DFT results

* monoclinic Cs3SnTe3 (C2/c, monoclinic): r2SCAN+rVV10 calculated least direct gap with spin-orbit coupling 1.41 eV
* tetragonal CsAgZnTe2 (I-4m2, tetragonal): PBEsol (remark: without LO-TO splitting) highest zone-center phonon 157 cm⁻¹
* monoclinic K4CePu3O12 (C2/m, monoclinic): r2SCAN+U mean Bader basin volume (K) 18.3 Å³, mean Bader basin volume (Ce) 15.6 Å³, mean Bader basin volume (Pu) 14.3 Å³, mean Bader basin volume (O) 15.2 Å³
* LuZn2Hf2F15 (C222): PBE0 calculated band gap 9.29 eV
* Li2CdSiSe4 (I-42m): HSE06 formation energy -0.95 eV per atom
* orthorhombic Mg2Au5Zn (Pbam, orthorhombic): r²SCAN nearest neighbours (Au–Zn) 2.67 Å, nearest neighbours (Mg–Au) 2.82 Å
* tetragonal RuPt (P4/nmm, tetragonal): r²SCAN field gradient's asymmetry (Ru) 0.00
* tetragonal La2Pt2Te (I4/mmm, tetragonal): r2SCAN+rVV10 states at the Fermi level per eV per atom of its element (La 5d) 0.84, states at the Fermi level per eV per atom of its element (La 4f) 0.039, states at the Fermi level per eV per atom of its element (Pt 5d) 0.15, states at the Fermi level per eV per atom of its element (Te 5s) 0.006, states at the Fermi level per eV per atom of its element (Te 5p) 0.067
* monoclinic NaPb2LaSe4 (P2/m, monoclinic): r2SCAN+rVV10 energy above hull 28 meV/atom, cohesive energy 4.11 eV/atom, density 6.51 g/cm³, formation energy with spin-orbit coupling -1.255 eV/atom
* Ag2PtF6 (R-3): HSE06 (remark: doubtful: it relaxed to a cell whose proportions differ from the given one's by over 8%) calculated band gap 4.38 eV
* chalcopyrite BeSiAs2, temperature: 300, mass of: Be, mass: 28.1: Boltzmann equation in r2SCAN+rVV10, with Be's mass set to 28.1 mean lattice thermal conductivity at 300 K by the Boltzmann equation in r2SCAN, with one element's mass changed 97.23 W/(m K), lattice thermal conductivity in its best direction at 300 K by the Boltzmann equation in r2SCAN, with one element's mass changed 97.95 W/(m K), lattice thermal conductivity in its worst direction at 300 K by the Boltzmann equation in r2SCAN, with one element's mass changed 96.87 W/(m K), ratio of the best direction's lattice thermal conductivity to the worst's at 300 K by the Boltzmann equation in r2SCAN, with one element's mass changed 1.01, mean lattice thermal conductivity with one isotope of each element at 300 K by the Boltzmann equation in r2SCAN, with one element's mass changed 97.67 W/(m K), mean width of the phonons, as a share of their frequency, at 300 K by the Boltzmann equation in r2SCAN, with one element's mass changed 0.30 %
* rhombohedral CuGeAsSe (R3m, rhombohedral), (11-20)-oriented surface, 5.9 Å film: r2SCAN+SOC work function 5.29 eV
* rhombohedral CdS (R3m, rhombohedral): HSE06 calculated smallest direct gap 2.143 eV; vs measured: CdS (P63mc): band gap = 2.5 eV
* rhombohedral Mg4Pt2Zn (R-3m, rhombohedral): r²SCAN interband ε2 (3 eV) 10, interband ε2 (5 eV) 3.8
* tetragonal Al4SnSiTe2 (I-4, tetragonal), -1% biaxial strain in the (001) plane: PET-OMAD-S+D3(BJ) (machine-learned potential) volume 26.8 Å³ per atom
* cubic CrV4Se8 (F-43m, cubic): r²SCAN magnetisation 0.42 T, spin polarisation at Fermi level 100 %